Simulation summary

[DFT-r2SCAN] orthorhombic GaInPSb (space group P2221, #17): bulk elastic modulus = 59 GPa
[DFT-HSE06] monoclinic sodium strontium thorium oxide (Na2SrThO4) (space group P2/m, #10): calculated energy gap = 4.8 eV
[DFT-PBEsol] Mn4Al3Ge (space group P4/mmm): lowest Γ-point phonon frequency excluding acoustic modes (imaginary reported as negative) = 110.9 1/cm
[DFT-r2SCAN] triclinic cesium gallium hydride (CsGaH3) (space group P-1, #2): mean Bader basin volume V_Bader of Cs = 39.3 Å³, mean Bader basin volume V_Bader of Ga = 19.2 Å³, mean Bader basin volume V_Bader of H = 13.6 Å³
[r2SCAN+rVV10] monoclinic silver plutonium chloride (AgPuCl4) (space group C2/m, #12): absolute value of the spin moment μ_S at the Pu site (SOC included) = 4.52 μ_B
[r2SCAN+rVV10] triclinic rubidium gold iodide (RbAuI6) (space group P-1, #2): elastic modulus c11 = 19.1 GPa, elastic modulus c12 = 8.7 GPa, elastic modulus c13 = 11.6 GPa, elastic modulus c22 = 16.0 GPa, elastic modulus c23 = 8.7 GPa, elastic modulus c33 = 13.5 GPa
[WC] Hf2W3CN4 (space group P3m1) (remark: doubtful: it includes the strain energy of another functional's geometry): formation energy = -0.8 eV per atom
[HSE06@PBE] rhombohedral magnesium carbodiimide (space group R-3m, #166), at 16 GPa: calculated energy gap = 4.8 eV
[DFT-r2SCAN] NaCl-type thorium(IV) carbide: bulk elastic modulus = 139 GPa [experimental value: bulk modulus 147 GPa (for a composition of about ThC₀.₉₅, at 300 K, by x-ray diffraction under pressure, on a powder)]
[r2SCAN+rVV10] K3Al2Bi3 (space group Cmcm): energy above the hull (EAH) = 0.0 meV per atom, cohesive energy per atom = 2.63 eV per atom, theoretical density = 4.63 g cm⁻³, SOC-corrected formation energy = -0.370 eV per atom
[DFT-r2SCAN] full-Heusler Co2FeSn, (100) surface: work function Φ = 4.3 eV
[DFT-HSE06] monoclinic Ba2CaMg2O16Si4Sr3 (space group Pm, #6): ion-clamped dielectric constant = 3.06, optical index n = 1.75, refractive index anisotropy (Δn) = 0.039, sub-bandgap reflectance = 0.074, electronic dipole polarizability = 35.2 Å³ per formula unit
[r2SCAN+rVV10] triclinic AgCuF6S (space group P1, #1): largest site-resolved magnetic moment = 0.77 μ_B, J_s = 0.02 T, absolute spin polarisation at the Fermi level = 64 %, E(lowest non-FM order) − E(FM) = -22 meV per magnetic atom
[DFT-r2SCAN] Cr(SH)S (space group Pnma): Bader partial charge averaged over Cr sites = 1.40 e, Bader partial charge averaged over H sites = 0.11 e, Bader partial charge averaged over S sites = -0.75 e
[rSCAN] orthorhombic AlGaNP (space group Pmn21, #31), Mn_Al, 25% Mn: total magnetization of the cell = 4 μ_B, largest atomic spin magnetic moment = 3.667 μ_B
[DFT-r2SCAN] tetragonal LaY2In2 intermetallic (space group P4/mbm, #127): density of electronic states at ε_F = 0.86 per eV per atom